DFT results

With DFT (PBEsol), we obtain for Na2Pt3Se in R-3m a density of 11.12 g/cm³ and a states at Fermi level of 0.445 per eV per atom. Experiment gives Cl3Y (C2/m) a volume of 31.05 Å³/atom (diffraction). Calculations on Cl3Y in C2/m with r²SCAN+rVV10 yield a volume of 30 Å³ per atom. With DFT (PBE), we obtain for B2Ni3Zr in P-62m a magnetic moment of 0.0 μB per atom. With DFT (PBE), we obtain for AuInY in P-62m a density of 9.55 g/cm³, an energy above competing phases of -54 meV/atom, a cohesive energy of 3.96 eV/atom and a states at Fermi level of 0.383 per eV per atom. In experiments on Al2S4Zn (Fd-3m), the volume is 17.88 Å³/atom (diffraction). Calculations on Al2S4Zn in I-42m with PBEsol, at 300 K with vibrations yield a volume at 300 K with vibrations by PBEsol of 20.39 Å³ per atom. With HSE06 hybrid DFT, we obtain for LiMg2N4Tc in Cmc2_1 a theoretical least direct gap of 3.33 eV. Calculations on ClF3K4 in Pm-3m with DFT (PBE) yield a shear modulus (Hill average) of 13.31 GPa, a Young's modulus (Hill average) of 33.52 GPa, a highest zone-centre vibration of the computed cell of 260.4 cm⁻¹, an energy of mixing from KCl and KF in the Fm-3m structure of 88.11 meV/atom, a Poisson's ratio (Hill average) of 0.259 and a longitudinal speed of sound in a polycrystal of 4.356 km/s. Calculations on a (100)-oriented surface of Ga2S5Sn in Imm2 with r²SCAN+rVV10 yield a surface semilocal ionisation energy of 6.20 eV and a surface semilocal electron affinity of 4.43 eV. Calculations on AlGaO3 in R3m with PET-OMat-S+D3(BJ) (machine-learned potential) yield a volume of 10 Å³ per atom. Calculations on As4Pt2SrY3 in R3m with r2SCAN meta-GGA yield a formation energy of -1.5 eV per atom. With r2SCAN meta-GGA, we obtain for H2InRb in I4_1/amd a volume of 23 Å³ per atom. With r2SCAN meta-GGA, we obtain for AlO6SbTh in P312 a density of 7.00 g/cm³ and a cohesive energy of 6.15 eV/atom. Experimentally, unstrained AlN (P63mc) has a volume of 10.43 Å³/atom (diffraction). With PET-OMat-S (machine-learned potential), we obtain for wurtzite AlN in P63mc (+1% biaxial strain in the (0001) plane) a volume of 11 Å³ per atom. In experiments on La2O3 (P-3m1) at ambient pressure, the band gap is 5.5 eV. Calculations on hexagonal La2O3 (at 7.5 GPa) with DFT (PBEsol) yield a theoretical band gap of 3.8 eV. Calculations on Bi4PrTi3 in Fmmm with r2SCAN meta-GGA (remark: 4f moments left out) yield a magnetic moment of 0.0 μB per atom. With DFT-LDA, we obtain for CdHg3Zn2Te6 in P3m1 (remark: doubtful: it includes the strain energy of another functional's geometry) a formation energy of -0.2 eV per atom. With r2SCAN meta-GGA, we obtain for C6La3Y in R3c a magnetic moment of 0.0 μB per atom. Calculations on In substituting for Sn in SnSi5 in I-4m2 (1 in 5) with r2SCAN meta-GGA yield a theoretical widest gap near the Fermi level of 0.359 eV and a theoretical gap between filled and empty levels of 0.000 eV. Experimentally, BaN2Si (Cmce) has an optical gap of 4.1 eV (roughly, at an unstated temperature). With HSE06 hybrid DFT, we obtain for BaN2Si in Cmce a theoretical least direct gap of 4.30 eV. Experiment gives AgCl (Fm-3m) at ambient pressure a volume of 21.33 Å³/atom (diffraction). Calculations on B1 AgCl (at 4 GPa) with DFT-LDA yield a volume of 18 Å³ per atom. Calculations on Li4TaAs3 in Ibca with r2SCAN meta-GGA yield a static dielectric constant of 12. With r²SCAN+rVV10, we obtain for Bi2SbSe3 in P-3m1 a width of the hyperbolic range of photon energy of 0.00 eV and a plasmonic quality −ε1/ε2 at 633 nm of 0.00. Calculations on Sc2Zr2O7 in Cm with HSE06 hybrid DFT yield a theoretical least direct gap of 5.49 eV. With TPSS, we obtain for a (110) film of SnO2 (about 7 Å thick) an ionization energy of 6.8 eV. Calculations on O2SnZn in I-42d with DFT (PBEsol) (remark: doubtful: the gap is so narrow that the bands may be crossed or inverted) yield a theoretical band gap of 0.1 eV. With DFT (PBEsol), we obtain for S2TlV2 in I4/mmm (remark: doubtful: the cell is unstable against strain in DFT) an elastic constant C11 of 101.3 GPa, an elastic constant C12 of 120.9 GPa, an elastic constant C13 of 40.36 GPa, an elastic constant C33 of 79.24 GPa and an elastic constant C44 of 23.16 GPa. With DFT (PBEsol), we obtain for BiCa2 in I4/mmm a bulk modulus of 34 GPa. With r2SCAN meta-GGA, we obtain for Ga4Np in Imma a density of 9.05 g/cm³ and a cohesive energy of 3.52 eV/atom. With PBE+D3(BJ), we obtain for a sheet of Sb2Se2Te in R3m (2 layers) a cleavage energy of 0.5 J/m². Calculations on Rb2LuInBr6 in Pc with HSE06 hybrid DFT yield a theoretical band gap of 4.3 eV. With r2SCAN meta-GGA, we obtain for Co4NiY in P6_3/mmc a formation energy of -0.1 eV per atom. In experiments on C6H2O2NBr3 (C2/c), the volume is 16.36 Å³/atom (297 K, diffraction). With r²SCAN+D4, we obtain for C6H2O2NBr3 in C2/c a volume of 16 Å³ per atom.